Computed values

* SSe₂Y₂ (Pnma): r2SCAN+rVV10 bulk modulus K 76 GPa
* GeNb3Se6 (P63/mcm): DFT (r2SCAN) theoretical VBM–CBM gap 0.0 eV
* Cl₇Li₃Zr (Cm): r2SCAN+rVV10 energy above the convex hull 65 meV atom⁻¹, atomisation energy per atom 3.92 eV atom⁻¹, ρ 2.01 g/cm3
* tetragonal perovskite strontium hafnium oxide, (100) in-plane biaxial strain of +4.5%: DFT (r2SCAN) (remark: doubtful: two programs disagree under PBEsol) static εr 86; vs experimental value: unstrained SrHfO3 (orthorhombic perovskite, Pnma): static permittivity = 26.2 (300 K, parallel-plate capacitance)
* CaAgF4 (I41/a): hybrid DFT (HSE06) theoretical minimum direct band gap 3.10 eV
* AlGaSe₄Zn (I4̄), at 300 kelvin: DFT (r2SCAN) median phonon mean free path for heat conduction 110 nm, median speed of heat-carrying phonons 2.2 km s⁻¹, median phonon lifetime (heat-carrying modes) 47 ps
* ScSb3Te6 (R-3m): r2SCAN+SOC (remark: The undoped crystal's own electrons and holes change the coefficient by 10 μV/K or more up to 10¹⁸ per cm³ at 600 K and up to 10¹⁹ at 900 K, and the second set's often at heavier doping and lower temperature too. Those values, of which some even have their sign reversed, hang on the gap, and on giving electrons and holes the same relaxation time. r2SCAN usually makes a gap too narrow. HSE06 gives these bands a gap of 0.87 eV) thermopower S (undoped, a direction, 300 K) -152 μV K⁻¹, thermopower S (undoped, a direction, 600 K) -116 μV K⁻¹, thermopower S (undoped, a direction, 900 K) -107 μV K⁻¹, intrinsic c-axis thermopower at 300 K 1046 μV K⁻¹, intrinsic c-axis thermopower at 600 K 606 μV K⁻¹, intrinsic c-axis thermopower at 900 K 423 μV K⁻¹
* Cd₂Hg₂Se₅Zn (I4̄m2): r2SCAN+rVV10 dNN(Zn–Se) 2.48 Å, dNN(Cd–Se) 2.63 Å, dNN(Hg–Se) 2.65 Å
* Ga₂SSe₃Zn (P1): DFT (r2SCAN) mean energy of the longitudinal polar phonons 32 meV
* AgI₆Na₂Nd (R3): r2SCAN+rVV10 formation energy from the elements -1.3 eV atom⁻¹
* Sr2MgAl3 (R-3m): DFT (r2SCAN) volume 25 Å³ per atom; vs experimental value: Sr2MgAl3 (P63/mmc): volume = 29.69 Å³/atom (293 K, diffraction)
* CuF₆SrZn (C2): hybrid DFT (HSE06) highest Cu on-site moment magnitude within atom-centered spheres 0.82 μ_B
* CGe₆Si(010) slab (Cm), 7.5 Å thick film: hybrid DFT (HSE06) CBM depth below vacuum 4.4 eV
* BiCsO₂ (C2/c): DFT (r2SCAN) EFG tensor eigenvalue Vzz for Cs -9.21 ×10²¹ V/m², quadrupole asymmetry parameter for cesium 0.94, Cs quadrupolar coupling constant CQ (absolute value) 0.763 MHz, maximum cesium nuclear quadrupole resonance (NQR) frequency 0.148 MHz, EFG tensor eigenvalue Vzz for Bi -64.9 ×10²¹ V/m², quadrupole asymmetry parameter for bismuth 0.90
* BiInS3 (P21/m), holes: HSE06+SOC thermopower S with 1e+18 carriers/cm³ at 300 K 658 μV K⁻¹, thermopower S with 1e+19 carriers/cm³ at 300 K 460 μV K⁻¹, thermopower S with 1e+20 carriers/cm³ at 300 K 263 μV K⁻¹, thermopower S with 1e+21 carriers/cm³ at 300 K 83 μV K⁻¹
* BaCeClO₂ (P4mm): hybrid DFT (HSE06) theoretical minimum direct band gap 2.43 eV
* EuZrAs2 (R-3m): DFT (r2SCAN) electronic density of states at the Fermi level N(EF) 0.45 per eV per atom
* Ga₁₅Zn (P6̄m2): DFT (r2SCAN) imaginary part of the interband dielectric function at 3 eV 6.9, imaginary part of the interband dielectric function at 5 eV 1.3
* Pt2Cu5Ga (Pbam): DFT (r2SCAN) imaginary part of the interband dielectric function at 3 eV 9.8, imaginary part of the interband dielectric function at 5 eV 5.5
* HfMg₆O₈ (Fm3̄m), electron transport: HSE06+SOC thermopower S with 1e+18 carriers/cm³ at 600 K -456 μV K⁻¹, thermopower S with 1e+19 carriers/cm³ at 600 K -262 μV K⁻¹, thermopower S with 1e+20 carriers/cm³ at 600 K -97 μV K⁻¹
* B₂CNi₂U (I4/mmm): DFT (r2SCAN) U 6d orbital occupancy per atom 2.6, occupied U 6d band centre relative to EF -3.95 eV, U 5f orbital occupancy per atom 2.8, occupied U 5f band centre relative to EF -0.94 eV, Ni 3d orbital occupancy per atom 8.7, occupied Ni 3d band centre relative to EF -2.59 eV
* OVZr₃ (Cmcm), FM ordering: DFT-LDA average DOS within approximately ±0.2 eV of the Fermi level 1.145 states/eV per atom, DOS spin polarization near EF -1.83 %, maximum spin magnetic moment on a single atom 1.075 μ_B
* Ga2SnTe (I-42d): r2SCAN+rVV10 ρ 5.42 g/cm3, formation energy ΔEcp relative to the most competing phases 41 meV atom⁻¹, atomisation energy per atom 3.15 eV atom⁻¹
* In₀.₁₈₇₅Al₀.₁₂₅Ga₀.₆₈₇₅Sb/Al₀.₃₇₅Ga₀.₆₂₅Sb heterojunction, pseudomorphic on GaSb(001): HSE06+SOC CBO (Al₀.₃₇₅Ga₀.₆₂₅Sb relative to In₀.₁₈₇₅Al₀.₁₂₅Ga₀.₆₈₇₅Sb) 0.273 eV, VBO (In₀.₁₈₇₅Al₀.₁₂₅Ga₀.₆₈₇₅Sb relative to Al₀.₃₇₅Ga₀.₆₂₅Sb) 0.175 eV, theoretical Eg(In₀.₁₈₇₅Al₀.₁₂₅Ga₀.₆₈₇₅Sb) 0.611 eV, theoretical Eg(Al₀.₃₇₅Ga₀.₆₂₅Sb) 1.058 eV
* aluminium orthovanadate (AlVO₄) (C222₁), electron transport: HSE06+SOC thermopower S with 1e+18 carriers/cm³ at 900 K -839 μV K⁻¹, thermopower S with 1e+19 carriers/cm³ at 900 K -641 μV K⁻¹, thermopower S with 1e+20 carriers/cm³ at 900 K -442 μV K⁻¹, thermopower S with 1e+21 carriers/cm³ at 900 K -244 μV K⁻¹
* C₃Si₅ (Amm2): PBEsol+D3(BJ) theoretical VBM–CBM gap 0.0 eV
* AgCe₂CsSe₄ (Cmcm): r2SCAN+rVV10 total magnetic moment per atom 0.0 μ_B/atom
* BaSr5Te6 (C2/m): r2SCAN+rVV10 root-mean-square displacement of Ba along one axis at 0 K 0.040 Å, root-mean-square displacement of Sr along one axis at 0 K 0.046 Å, root-mean-square displacement of Te along one axis at 0 K 0.041 Å
* radium sulphide (RaS) (Fm3̄m): DFT (r2SCAN) volume 36 Å³ per atom
* calcium selenate (CaSeO₄) (Pnma): derived from diffusion Monte Carlo on cohesion (with LDA's fixed nodes) and from the RPA on formation and cohesion (on r2SCAN's orbitals) cohesive-energy deficit in the random-phase approximation (RPA) 0.21 eV atom⁻¹
* Hf₃Ni₂Zn₉ (Immm): DFT (r2SCAN) imaginary part of the interband dielectric function at 0.5 eV 61, imaginary part of the interband dielectric function at 0.75 eV 49, imaginary part of the interband dielectric function at 1 eV 44, imaginary part of the interband dielectric function at 1.25 eV 32, imaginary part of the interband dielectric function at 1.5 eV 25, imaginary part of the interband dielectric function at 2 eV 16
* CoMn3B2 (Fmm2), on the lattice of PdMn3B2: hybrid DFT (HSE06) average DOS within approximately ±0.2 eV of the Fermi level 0.146 states/eV per atom, DOS spin polarization near EF 60.51 %, maximum spin magnetic moment on a single atom 3.779 μ_B